Compound & Space group & Case & Functional & Result & observed \\
\hline
AsCdNdO & P4/nmm & - & DFT (r2SCAN) & E$_f$ -1.93 eV/atom & - \\
As$_2$BaMn$_2$ & I4/mmm & - & B3LYP & calculated bandgap energy 1.67 eV & band gap 0.86 eV (single crystal, infrared transmission) \\
N$_5$NbSr$_2$W & Cmc2$_1$ & - & DFT (r2SCAN) & highest polar longitudinal optical phonon frequency 951 cm-1 & - \\
Li$_2$Pb$_2$S$_3$ & P-3m1 & neutral sulfur vacancy, in the sulfur-rich limit & r2SCAN+rVV10 & formation enthalpy 2.27 eV & - \\
Ba$_3$I$_3$N & C2/m & - & hybrid DFT (HSE06) & calculated lowest direct bandgap 2.86 eV; calculated SOC-corrected band gap 2.73 eV; calculated smallest direct gap including spin–orbit coupling (SOC) 2.83 eV & - \\
Mo0.75W0.25Se2 on PtS2 & - & - & HSE06 with r2SCAN's spin-orbit shift & calculated bandgap of PtS$_2$ 2.62 eV; calculated bandgap of Mo$_{0.75}$W$_{0.25}$Se$_2$ 1.78 eV & - \\
Hf2ZrCo3 & P4/mmm & - & DFT (r2SCAN) & bulk modulus B$_0$ 145 GPa & - \\
Cl$_3$Co & R-3 & - & G0W0+BSE & lowest dipole-allowed exciton energy 3.994 eV; onset of the high-absorption region (α ≥ 10/μm) 3.995 eV; reflectance at 589 nm 14.51 %; RI at 589 nm 2.231 & - \\
CoCuZr$_6$ & I4/mmm & - & DFT (r2SCAN) & net magnetization 0.078 T; spin polarisation at the Fermi level 0.0 % & - \\
breyite (CaO$_3$Si) & - & - & DFT (r2SCAN) & Fröhlich effective mass for holes 4.9 m_e; Frohlich mass (electron) 0.50 m_e & - \\
Cu$_2$GeMgTe$_4$ & I-42m & - & PBEsol+D3(BJ) & atomic volume 26.9 Å^3/atom & - \\
PtTe & R-3m & - & r2SCAN+D4 & signed spin polarisation of the current (majority +, minority −) 0.00 %; √⟨v_F²⟩ 8.64 10⁵ m/s; ω$_p$,a 6.66 eV; plasma frequency for light polarized along b 6.66 eV; ħω_p,c 4.93 eV; minimum plasma energy ħω_p over all directions 4.93 eV & - \\
SiTa$_2$ & I4/mcm & Ta 4f7/2 & hybrid DFT (HSE06) & Fermi-level-referenced binding energy (BE) 22.35 eV & - \\
Co$_2$P(110) surface & Fm-3m & non-spin-polarized & DFT-PBEsol & work function Φ 4.82 eV & - \\
Pt$_2$TiZn$_2$ & C2/m & - & DFT (r2SCAN) & atomic volume 14.7 Å^3/atom & - \\
Na$_3$TbTe$_6$Y$_2$ & C2/m & - & r2SCAN+rVV10 & ΔE(VB1–VB2) 0.00 eV & - \\